Simulation summary

Zr2NCl2 [R-3m] by r2SCAN meta-GGA -> spin polarisation of the current, negative for the minority spin 0.0 %, highest plasma frequency of any direction 5.27 eV, resistivity times mean free path 20.3 10⁻¹⁶ Ω m², resistivity times mean free path, along the best axis 13.6 10⁻¹⁶ Ω m², root-mean-square Fermi velocity 7.59 10⁵ m/s, mean plasma frequency within the layers in r2SCAN 5.27 eV
HfSeS2 [Pm] by r2SCAN+rVV10 -> volume 21.4 Å³/atom
CaB3C4N [Pmm2] by HSE06 hybrid DFT -> energy above competing phases 14 meV/atom
LaCu2Si2 [I4/mmm] by r2SCAN meta-GGA -> volume 17.0 Å³/atom
zinc-blende indium phosphide, -1.5% biaxial strain parallel to (001), zero out-of-plane strain by Vashishta (force field) -> energy relative to the unstrained cell 5.925 meV/atom, mean in-plane stress, positive in tension -2.604 GPa
LaNiSi (110) surface [I41md], film thickness 7.3 Å by GGA-PBE -> work function 3.38 eV
Na2HgSiS4 [I-4] by r2SCAN+rVV10 -> bulk modulus 34 GPa
LiFeO(AsO4) [P-1] by r2SCAN+U -> largest atomic moment 3.40 μB, magnetisation 0.00 T, lead of parallel spins over the best other order -8 meV per magnetic atom
Na4H3Cl [Pm-3m] by GGA-PBE -> longitudinal speed of sound in a polycrystal 5.430 km/s, transverse speed of sound in a polycrystal 3.290 km/s, elastic Debye temperature 414.4 K
perovskite SrHfS3 [Pnma] by HSE06 hybrid DFT -> calculated band gap 1.51 eV
Cs2BeMn2Se4 [P42/nnm] by r2SCAN+rVV10 -> largest atomic moment 4.16 μB, magnetisation 0.00 T, lead of parallel spins over the best other order -111 meV per magnetic atom
TlBi2 (11-20) surface [P6/mmm], film thickness 8.6 Å by GGA-PBE -> work function 3.92 eV
Cd4MnSe5 [I-4] by r2SCAN+rVV10 -> calculated least direct gap 1.22 eV
fluorite-type LaH2 [Fm-3m] by PET-OMat-S (machine-learned potential) -> volume 15.1 Å³/atom; vs experiment: volume = 15.17 Å³/atom (diffraction)
AlBAs2 [P3m1] by GGA-PBEsol -> density 4.301 g/cm³, mean distance to the nearest neighbour 2.184 Å, lattice constant a 3.661 Å, lattice constant c 6.241 Å, mean distance from the As site to its first shell of neighbours 2.238 Å
cubic cesium manganese chloride by r2SCAN+U+rVV10 -> volume 26.4 Å³/atom; vs experiment: CsMnCl3 (R3m): volume = 28.11 Å³/atom (diffraction)
NbW2 [I4/mmm] by GGA-PBEsol -> density of states within about 0.2 eV of the Fermi level 0.396 states/eV per atom, mean Fermi velocity 8.076 10⁵ m/s
Zr2Pt2GaSb [I-42d], ISPIN = 1 by r2SCAN+D3 -> density 10.34 g/cm³
Gd4Pt2Au7Ga7 [P-4m2] by r2SCAN meta-GGA -> largest atomic moment 7.15 μB, magnetisation 0.00 T, size of the spin polarisation at Fermi level 0.0 %
AuGa2 [Fm-3m], +2.4% axial strain along [001] at fixed cross-section by GGA-PBEsol -> resistivity times mean free path, ρλ (in the basal plane) 10.42 10⁻¹⁶ Ω m², resistivity times mean free path, ρλ (along c) 9.785 10⁻¹⁶ Ω m², energy relative to the unstrained cell 3.098 meV/atom, uniaxial stress, positive in tension 2.243 GPa
CsAuO2 [Cmcm] by r2SCAN+rVV10 -> calculated least direct gap 2.24 eV
PdAsP [P-1] by r2SCAN, on the structure from r2SCAN+rVV10, of the electrons alone, at long wavelengths -> refractive index in r2SCAN 4.486, birefringence in r2SCAN 0.717
SrCaO2 [R-3m] by r2SCAN+rVV10 -> density 4.34 g/cm³, energy above competing phases 28 meV/atom, cohesive energy 5.60 eV/atom
NaGa2Al2 [I4/mmm] by DFT-LDA -> formation energy -0.14 eV/atom